VASP (PBEsol with hybrid band edges) predicts that GaSb:Si (N_Si = 10^18.5 cm⁻³, T_growth = 400 °C, anion share = 0.5) has a log10 of the holes per cm³ of 18.50, a log10 of the compensating charge per cm³ of 15.21, a log10 of the solubility per cm³ of 18.97 and a supersaturation of -0.129 eV.
PBEsol predicts that LiMg2Ni2Sb2 [R3m, rhombohedral] has a magnetic moment of 0.00 μB/atom.
PET-MAD-S 1.6 (machine-learned potential) predicts that spinel MgRh2O4 [Fd-3m, cubic] has a volume of 11.1 Å³/atom. In the lab, MgRh2O4 (Fd-3m) shows a volume of 11.08 Å³/atom (diffraction).
the Bethe-Salpeter equation (on r2SCAN's bands) gives NH4Cl3 [P-42m, tetragonal] a binding energy of the lowest singlet exciton by the Bethe-Salpeter equation of 1.893 eV, a height of the first bright exciton above the lowest singlet of 1314 meV, a separation of the lowest singlet from the first that isn't dark of 1314 meV and a height of the lowest singlet exciton above the lowest triplet of 652.4 meV.